First-principles data

Compound  Symmetry  Case  Functional  Result  experiment
orthorhombic Ba2Y(CO3)2F3  Pbcn  N-for-O substitution (N_O), Wyckoff 8d, x = 0.2, y = 0.12, z = 0.86  r2SCAN with HSE06 band edges  number of unpaired electrons (q = +1) 0.00; number of unpaired electrons (q = 0) 1; number of unpaired electrons (q = -1) 0.00  -
orthorhombic CsAgAmTe3  Cmcm  -  r2SCAN+rVV10  Fermi-level DOS including spin-orbit effects 0.55 per eV per atom  -
rhombohedral HgAsP  R3m  -  DFT (PBEsol)  mean atomic volume 24 Å3/atom  -
monoclinic Co7NiGe4  C2/m  -  SevenNet-l3i5 (machine-learned potential)  polycrystalline shear modulus in the Voigt-Reuss-Hill approximation 40.36 GPa; E_VRH 113.5 GPa; Voigt-Reuss-Hill Poisson ratio ν_VRH 0.406; v_L (polycrystal) 5.305 km/s; polycrystalline transverse sound velocity 2.114 km/s; Debye temperature Θ_D from the average sound velocity 314.4 K  -
tetragonal SrPd2As2  P4/nmm  -  DFT (r2SCAN)  plasma frequency 4.05 eV; v_F,rms 5.18 ×10⁵ m/s; interconnect figure of merit ρλ 17.6 ×10⁻¹⁶ Ω m²; minimum plasma energy ħω_p 2.18 eV; ħω_p (max) 4.72 eV; figure of merit ρλ along the optimal transport axis 13.2 ×10⁻¹⁶ Ω m²  -
monoclinic RbHBrI  Pm  -  DFT (PBEsol)  mean atomic volume 41 Å3/atom  -
tetragonal Ni2IrSn  P4/mmm  -  DFT (r2SCAN)  mean Bader atomic volume of nickel 11.3 Å^3; mean Bader atomic volume of iridium 18.1 Å^3; mean Bader atomic volume of tin 14.0 Å^3  -
monoclinic CrV2O6  C2  -  r2SCAN+U  effective density of states in the valence band at 300 K 3.8e+20 per cm³; energy offset ΔE to the next same-spin valence band 0.01 eV; absolute energy difference between the majority- and minority-spin VBMs 1.88 eV  -
tetragonal VPd14Ag  P4/mmm  -  r2SCAN with spin–orbit coupling  anisotropy constant K 0.28 MJ/m³; anisotropy energy E_ani 0.42 meV per magnetic atom  -
tetragonal BaNiRhAs2  I-4m2  -  DFT (r2SCAN)  V_zz(Ba) -6.61 ×10²¹ V/m²; Ba quadrupolar asymmetry parameter η_Q 0.00; Ba quadrupolar coupling constant C_Q (absolute value) 37.7 MHz; highest NQR transition frequency for Ba 18.9 MHz; V_zz(Ni) 1.64 ×10²¹ V/m²; Ni quadrupolar asymmetry parameter η_Q 0.00  -
rhombohedral SrGa2P2  R-3m  -  HSE06 with spin–orbit coupling  S_a (undoped, 300 K) -322 μV/K; S_a (undoped, 600 K) -258 μV/K; S_a (undoped, 900 K) -228 μV/K; Seebeck tensor component S_cc at 300 K without doping 891 μV/K; Seebeck tensor component S_cc at 600 K without doping 487 μV/K; Seebeck tensor component S_cc at 900 K without doping 356 μV/K  -
orthorhombic Ir2Zn2B  Cmcm  -  DFT (r2SCAN)  mean atomic volume 13 Å3/atom  volume 12.73 Å³/atom (diffraction)